Calculated properties

Calculations on FrPb2F5 in I4/mmm, no. 139 with PET-MAD-S 1.6 (machine-learned potential) yield an atomic volume of 19.6 A^3/atom.
Calculations on GaAlP2 in P3m1, no. 156 with PET-OMAD-S (machine-learned potential) yield an atomic volume of 20.3 A^3/atom.
Calculations on chalcopyrite ZnGeP2 in I-42d, no. 122 with r2SCAN meta-GGA yield an atomic volume of 19.9 A^3/atom. In the lab, it shows a volume of 20.05 Å³/atom (diffraction).
Calculations on Sr2Pt3CuSi4 in P-4m2, no. 115 with r2SCAN meta-GGA yield an atomic volume of 18.1 A^3/atom.
With MACE-MPA-0 (a learned potential that was trained on PBE), at its own relaxed structure and not DFT's, we obtain for α-P4S3 in Pnma, no. 62 an atomic volume of 31.3 A^3/atom. Experimentally, it has a volume of 24.29 Å³/atom (diffraction).
Calculations on ZrRh3Al2 in P4/mmm, no. 123 with r2SCAN meta-GGA yield an atomic volume of 14.6 A^3/atom.
With r2SCAN+U, we obtain for Li2MnV(PO4)2(OH)2 in P-1, no. 2 an atomic volume of 9.7 A^3/atom.
Calculations on GaIn5As3Sb3 in Pmm2 (+3.6% uniaxial strain along [100]) with r2SCAN meta-GGA yield an atomic volume of 31.2 A^3/atom.
With DFT (PBEsol), we obtain for Zr2C in P-3m1 an atomic volume of 16.9 A^3/atom.
With r2SCAN+rVV10, we obtain for Sn3S4 in C2/m, no. 12 an atomic volume of 24.2 A^3/atom.
With DFT (PBEsol), we obtain for cubic HfO2 an atomic volume of 10.5 A^3/atom. Experiment gives it a volume of 11.15 Å³/atom (diffraction).
With SevenNet-l3i5 (machine-learned potential), we obtain for Mo3Si4C7 in R3m, no. 160 (2.5 GPa) an atomic volume of 11.4 A^3/atom.
Calculations on Nb4Au in C2/m, no. 12 with r2SCAN meta-GGA yield an atomic volume of 17.8 A^3/atom.
With HSE06 hybrid DFT, we obtain for LiZnPO4 in Cc, no. 9 an atomic volume of 12.2 A^3/atom. In experiments on it, the volume is 12.02 Å³/atom (diffraction).
Calculations on AgGa5Bi in P4/mmm, no. 123 with r2SCAN meta-GGA yield an atomic volume of 20.7 A^3/atom.
Calculations on YZn2Ga2 in I4/mmm, no. 139 with r2SCAN meta-GGA yield an atomic volume of 17.9 A^3/atom.
With SOGGA, we obtain for Sr2PN in Cm, no. 8 an atomic volume of 25.4 A^3/atom.
With r2SCAN meta-GGA, we obtain for Rb2BaSnO4 in I-4 an atomic volume of 22.9 A^3/atom.
With AM05, we obtain for Nb4CN in C2/m an atomic volume of 13.7 A^3/atom.
Calculations on Mg5Ga4Ge in P4/mmm, no. 123 with r2SCAN meta-GGA yield an atomic volume of 18.5 A^3/atom.
With r2SCAN meta-GGA, we obtain for Na2GdTbO4 in I-4m2 an atomic volume of 14.0 A^3/atom.
With r2SCAN+rVV10, we obtain for Fe2RuPdP4 in P2_1/m, no. 11 an atomic volume of 12.8 A^3/atom.
Calculations on AgBr2Cl5 in P1, no. 1 with r2SCAN+rVV10 yield an atomic volume of 26.4 A^3/atom.
With DFT (PBEsol), we obtain for RuAgF6 in R-3, no. 148 (uniaxial [0001] strain of +1.2%) an atomic volume of 14.7 A^3/atom.
Calculations on Li3Ni(AsO4)(CO3) in P2_1/m, no. 11 with r2SCAN+U yield an atomic volume of 10.4 A^3/atom.
With r2SCAN+rVV10, we obtain for KLiHgSe2 in C2/m, no. 12 an atomic volume of 27.3 A^3/atom.
With DFT-LDA, we obtain for Ti6Al2N in Fm-3m, no. 225 an atomic volume of 14.4 A^3/atom.
Calculations on Ba2SiP4 in I-42d with LAK yield an atomic volume of 26.8 A^3/atom.
Calculations on chalcopyrite AgTlSe2 with r2SCAN meta-GGA yield an atomic volume of 29.3 A^3/atom. When AgTlSe2 (P-31m) is measured, the volume is 28.01 Å³/atom (diffraction).
With r2SCAN meta-GGA, we obtain for W2TiSiC4 in P3m1 an atomic volume of 12.2 A^3/atom.
With SevenNet-l3i5 (machine-learned potential), we obtain for Au5Al2 in I4/mmm, no. 139 (2.5 GPa) an atomic volume of 16.8 A^3/atom.
With r2SCAN meta-GGA, we obtain for Li6O(PO4)Cl in F-43m an atomic volume of 10.6 A^3/atom.